formula; space group; system; functional; remark; E_f [eV atom⁻¹]; measured
hollandite-type Ir4KO8; C2/m; -; DFT (r2SCAN); -; -0.98; -
IrCuZnGa; I-4m2; -; DFT-PBEsol; -; -0.24; -
SiH4Se; Amm2; -; r2SCAN+rVV10; -; -0.12; -
orthorhombic PtSi; -; -; BLYP; -; -0.52; formation enthalpy = -120 kJ/mol (298.15 K)
Pt2Ca3; P-3m1; -; DFT (r2SCAN); -; -0.87; -
Cu3Zn3Au2; Pmmn; (2,2) superlattice; BEEF-vdW; -; -0.10; -
Pt6Pd5Sb; Immm; -; DFT (r2SCAN); -; -0.12; -
Fr2Cu3SnF12; R-3m; -; r2SCAN+U; -; -2.44; -
Cu2SiO3; Imm2; -; DFT (r2SCAN); -; -1.54; -
Pd2PtGe4; C2/m; -; DFT (r2SCAN); -; -0.32; -
Y2Se2Te; P-3m1; -; DFT (r2SCAN); -; -1.96; -
Sb2Te3; R-3c; -; DFT-PBEsol; -; 0.01; Sb2Te3 (rhombohedral, R-3m): formation enthalpy = -56.5 kJ/mol (298 K)
CeCrF5; C2/c; -; r2SCAN+U; -; -3.63; -
epsilon-Fe2N-type V2C; -; -; WC; doubtful: it includes the strain energy of another functional's geometry; -0.55; V2C (phase not stated): formation enthalpy = -147.28 kJ/mol, or -0.50881 eV/atom (298 K)
CdPd3La2; Pmc2_1; -; DFT (r2SCAN); -; -0.78; -
CsSrAs; Pnma; -; r2SCAN+rVV10; -; -1.01; -